First-principles data

As measured, InSb (F-43m) has a highest zone-centre phonon of 179.5 cm⁻¹ (300 K, THz-TDS and far-FTIR reflectivity). When zinc-blende InSb in F-43m is calculated with r2SCAN0 (remark: without LO-TO splitting), the highest optical phonon frequency at Γ is 183 cm⁻¹. We ran r2SCAN+rVV10 on triclinic C28H16Cu2F8N2O10 in P-1, #2 and found that its occupation n_2p per C atom is 2.4, its C 2p-band center vs. VBM (occupied states) is -5.51 eV, its occupation n_2p per O atom is 4.8, its O 2p-band center vs. VBM (occupied states) is -3.92 eV, its occupation n_2p per F atom is 5.2 and its F 2p-band center vs. VBM (occupied states) is -6.51 eV. We ran r²SCAN on ThAs2 in Pnma and found that its reflectivity at 450 nm is 52 %, its reflectivity at 550 nm is 53 %, its reflectivity at 633 nm is 49 % and its reflectivity at 650 nm is 49 %. We ran HSE on SrO2 in C2/c and found that its computed minimum vertical gap between the valence and conduction bands is 5.33 eV and its computed band-gap energy (incl. SOC) is 5.18 eV. We ran r2SCAN with HSE06 band edges on an oxygen-site vacancy (V_O) in hexagonal Sr3(BO3)P in P6_3/mmc, #194 (in the growth environment that most promotes this defect) and found that its formation energy in the +2 charge state with the Fermi level at the valence band maximum is -0.30 eV, its formation energy in the +1 charge state with the Fermi level at the valence band maximum is 0.20 eV, its formation energy in the 0 charge state with the Fermi level at the valence band maximum is 1.29 eV, its formation energy in the -1 charge state with the Fermi level at the valence band maximum is 4.34 eV and its formation energy in the -2 charge state with the Fermi level at the valence band maximum is 7.73 eV. We ran r²SCAN on monoclinic Bi2O2(SO4) in C2/c, #15 and found that its K is 90.8 GPa. When tetragonal LuZrTi2P2 in I4mm, #107 (-0.75% (001) biaxial strain) is calculated with r²SCAN, the lowest optical phonon frequency at Γ (imaginary shown as negative) is 131.0 cm⁻¹. We ran r²SCAN on monoclinic Sc8NiZn2 in C2/m, #12 and found that its magnetic moment is 0.00 μ_B/atom. We ran r2SCAN+rVV10 on trigonal CsHgGa2I8 in P-3, #147 and found that its energy offset ΔE to the next same-spin valence band is 1.30 eV. We ran r²SCAN on rhombohedral Sc2MgO in R-3m, #166 and found that its shear elastic modulus is 42 GPa and its Young's modulus (Y) is 108 GPa. When cubic Sc3MgIr4 in Im-3m, #229 is calculated with r²SCAN, the shear elastic modulus is 85 GPa and the Young's modulus (Y) is 219 GPa. We ran r2SCAN+SOC on the (100) tetragonal IrPt surface in P4/nmm, #129 (6.8 Å thick film) and found that its E_surf is 2.54 J m-2.